Calculated properties

* bismuth sodium titanate (NaBiTi2O6) [R3]: an optimally tuned hybrid with spin-orbit coupling calculated bandgap 4.11 eV; vs observed: NaBiTi2O6 (alloy, R3c): band gap 3.26 eV (diffuse reflectance)